First-principles data

According to HSE06 hybrid DFT, Hf2VSSe5 (space group P3m1, #156) has a magnetic moment per atom of 0.11 μB/atom. At the r2SCAN meta-GGA level, NiPt3Zn2 (space group P4/mmm, #123) shows a magnetic moment per atom of 0.00 μB/atom. At the r²SCAN+rVV10 level, Rb2Cr2TiTe6 (space group C2/m, #12) shows a magnetic moment per atom of 0.55 μB/atom. At the HSE06 hybrid DFT level, CeCuGe (space group P6_3/mmc, #194) shows a magnetic moment per atom of 0.34 μB/atom. In experiments on it, the saturation moment per atom is 0.4 μB (powder, 4.2 K, magnetization to 35 T extrapolated to zero field). At the r²SCAN+rVV10 level, CrB-type YCo shows a magnetic moment per atom of 0.00 μB/atom. Experiment gives YCo (amorphous) a saturation moment per atom of 0.3 μB (film, 4.2 K). According to r2SCAN meta-GGA, MgRh2Te4 (space group C2/m, #12) has a magnetic moment per atom of 0.00 μB/atom. According to r²SCAN+U, BaFe(CO3)2 (space group P-1, #2) has a magnetic moment per atom of 0.00 μB/atom. According to r²SCAN+rVV10, half-Heusler ScNiBi has a magnetic moment per atom of 0.00 μB/atom.